Computed values

- orthorhombic ordered Rh2Ga0.5Al0.5Sn in Pmmm, orthorhombic, keeping the Co4GaAlSn2 lattice: DFT-HSE06 (remark: without LO-TO splitting) highest zone-center phonon 353 cm⁻¹
- tetragonal Nb2VCN2 in I4/mmm, tetragonal: MACE-MPA-0 (machine-learned potential) (remark: without LO-TO splitting) highest zone-center phonon 751 cm⁻¹
- rhombohedral ScCsSeTe in R3m, rhombohedral: DFT-PBEsol (remark: without LO-TO splitting) highest zone-center phonon 252 cm⁻¹
- zincochromite (Cr2ZnO4): optB88-vdW (remark: without LO-TO splitting) highest zone-center phonon 657 cm⁻¹; vs measured: highest zone-centre phonon = 688 cm⁻¹ (cubic spinel, single crystal, 300 K, Raman scattering)